Calculations on strontium chromium tantalum oxide (Sr2CrTaO6) (No. 124) with DFT-r2SCAN (remark: not the ground state) yield a net moment of 0.3 μB per atom.
Calculations on a F_B center in VB2 (vanadium diboride) (No. 164) (sublattice concentration 1/36) with optB88-vdW yield a density of states within about 0.4 eV of the Fermi level of 0.424 states/eV per atom.
With DFT-HSE06, we obtain for a substitutionally disordered alloy of BaZr0.5Si0.5(PO4)2 (No. 12) a calculated band gap of 6.2 eV.
Calculations on Mg3Ni2Ge2 (Pbcm) with DFT-r2SCAN yield a plasma frequency of 2.77 eV, a rms Fermi velocity of 4.09 ×10⁵ m/s, a resistivity times mean free path of 28.7 ×10⁻¹⁶ Ω m², a lowest plasma frequency of 2.14 eV, a highest plasma frequency of 3.35 eV and a resistivity times mean free path along best axis of 21.2 ×10⁻¹⁶ Ω m².
With r2SCAN+rVV10, we obtain for MnS2 (manganese disulphide) (No. 12) a net moment of 0.0 μB per atom.
Calculations on SiS2 (silicon(IV) sulfide) (No. 14) with r2SCAN+D4 yield a volume of 23 Å³ per atom. When SiS2 (I-42d) is measured, the volume is 21.34 Å³/atom (diffraction).
Calculations on potassium thallium lanthanum oxide (K2TlLaO4) (No. 10) with DFT-r2SCAN yield an energy above hull of 45 meV/atom, a cohesive energy of 4.36 eV/atom, a density of 5.88 g/cm³ and a formation energy with spin-orbit coupling of -1.967 eV/atom.
Calculations on Hf2W2SSe7 (No. 156) with rev-vdW-DF2 (remark: doubtful) yield a lattice constant c of 24.46 Å.
With DFT-HSE06, we obtain for nickel cobalt telluride (NiCoTe2) (No. 115) a calculated band gap of 0.0 eV.
With DFT-r2SCAN, we obtain for Ca2PdGe3 (Fmmm) a plasma frequency of 3.29 eV, a rms Fermi velocity of 5.10 ×10⁵ m/s, a resistivity times mean free path of 24.8 ×10⁻¹⁶ Ω m², a lowest plasma frequency of 2.47 eV, a highest plasma frequency of 3.78 eV and a resistivity times mean free path along best axis of 18.7 ×10⁻¹⁶ Ω m².
With DFT-r2SCAN, we obtain for lanthanum ruthenium boride (La2Ru5B4) (No. 69) an elastic constant (C11) of 309 GPa, an elastic constant (C12) of 138 GPa, an elastic constant (C13) of 87.4 GPa, an elastic constant (C22) of 260 GPa, an elastic constant (C23) of 144 GPa and an elastic constant (C33) of 306 GPa.
Calculations on Pmmn Cu3Ge(001) on Fm-3m NaCl(110) with r2SCAN+rVV10 (remark: this method failed a lab check: work of separation) yield a work of separation of 0.386 J/m².
With r2SCAN+rVV10, we obtain for CsBi4Te6 (C2/m) a mean Bader charge (Cs) of 0.79 e, a mean Bader charge (Bi) of 0.71 e and a mean Bader charge (Te) of -0.60 e.
Calculations on LaCuHg2 intermetallic (No. 63) with PET-MAD-S 1.6 (machine-learned potential) yield an energy of formation of -0.3 eV per atom.
With DFT-HSE06, we obtain for Sr2PtScO6 (C2/m) a calculated gap of one spin of 3.68 eV.
With r2SCAN with spin–orbit coupling, we obtain for potassium scandium chromium bromide (KScCrBr6) (No. 15) an orbital moments (spins along [1 0 −0.39], Cr) of -0.006 μB.